Calculated properties

formula  space group  method  formation energy per atom [eV/atom]  lab value
PbBiTe2Br  R3m  r2SCAN+rVV10  -0.53  -
HfTaC2  P-6m2, No. 187  MACE-MPA-0 (machine-learned potential)  -0.60  -
CuAlSnSe4  I-4, No. 82  HSEsol  -0.63  -
Lu2TaO4(AsO4)  P2/c  r²SCAN  -3.03  -
TbCoN2  P4/mmm, No. 123  r²SCAN  -0.84  -
TaCoIr4  Amm2, No. 38  GGA-PBE  -0.29  -
NaOCN  R3m, No. 160  optB86b-vdW  -1.02  formation enthalpy = -1.05 eV/atom (298.15 K, critically evaluated thermochemical data)
K2BiCuCl6  R3, No. 146  r2SCAN+rVV10  -1.53  -
Zn2Ru2O7  P-31m  r²SCAN  -1.09  -
LiMnRuCl6  C2, No. 5  r2SCAN+U+rVV10  -1.33  -
Mn5Be2P  I4/mcm, No. 140  r²SCAN  -0.23  -
In3GaP2As2  Pm, No. 6  PET-OMat-S (machine-learned potential)  -0.23  -